{"compound": "Dy5Si3C", "space_group": "P63/mcm", "method": "r²SCAN", "mass per unit volume [g/cm3]": 7.62}
{"compound": "tetragonal CsAgBr2I", "space_group": "I4/mmm, no. 139", "method": "PBEsol", "E_f [eV atom⁻¹]": -1.02}
{"compound": "ceria (CeO2)", "method": "rev-vdW-DF2", "bulk modulus B_0 [GPa]": 181, "measured": "bulk modulus 220 GPa (powder, high-pressure synchrotron X-ray diffraction)"}
{"compound": "orthorhombic Cr7C3", "space_group": "Pnma, no. 62", "method": "HSE06", "calculated min. direct gap [eV]": 0.33}
{"compound": "trigonal Sr7CaN3", "space_group": "P3m1, no. 156", "method": "r2SCAN+rVV10", "free-carrier plasma frequency [eV]": 1.51, "square root of the mean-square Fermi velocity [×10⁵ m/s]": 3.22, "ρ_0λ product [×10⁻¹⁶ Ω m²]": 72.8, "ω_p,min [eV]": 1.22, "largest intraband plasma frequency [eV]": 1.64, "resistivity–mean free path product along the best axis [×10⁻¹⁶ Ω m²]": 62.8}
{"compound": "triclinic Sr2Co2O5", "space_group": "P1, no. 1", "method": "HSE06", "calculated min. direct gap [eV]": 2.06}
{"compound": "monoclinic PdInBi3", "space_group": "C2/m, no. 12", "method": "r2SCAN+rVV10", "average QTAIM atomic volume of Pd [Å^3]": 20.6, "average QTAIM atomic volume of In [Å^3]": 23.8, "average QTAIM atomic volume of Bi [Å^3]": 30.7}
{"compound": "tetragonal PdPtAgAl", "space_group": "P4mm, no. 99", "method": "r²SCAN", "average QTAIM atomic volume of Pd [Å^3]": 18.8, "average QTAIM atomic volume of Pt [Å^3]": 20.8, "average QTAIM atomic volume of Ag [Å^3]": 16.0, "average QTAIM atomic volume of Al [Å^3]": 4.9}
{"compound": "tetragonal CuIn2S4", "space_group": "I-4, no. 82", "method": "r²SCAN", "vibrational Helmholtz energy A_vib at 50 K [meV per atom]": 34, "vibrational Helmholtz energy A_vib at 100 K [meV per atom]": 29, "vibrational Helmholtz energy A_vib at 200 K [meV per atom]": 9, "vibrational Helmholtz energy A_vib at 298 K [meV per atom]": -22, "vibrational Helmholtz energy A_vib at 600 K [meV per atom]": -157, "vibrational Helmholtz energy A_vib at 1000 K [meV per atom]": -395}
{"compound": "Y2O2S", "space_group": "P-3m1", "system": "on the lattice of Bi2O2S", "method": "r²SCAN", "mean NN distance [Å]": 2.435, "average of the 4 shortest interatomic distances from the Y site [Å]": 2.344}
{"compound": "rhombohedral YScCSe", "space_group": "R3m, no. 160", "system": "(11-20) facet, 5.4 Å thick film", "method": "PBEsol", "surface electron affinity χ [eV]": 3.01}
{"compound": "Cu2SiO3", "space_group": "Imm2", "method": "PET-OMat-S (machine-learned potential)", "remark": "without LO-TO splitting", "top zone-centre optical mode [cm^-1]": 922}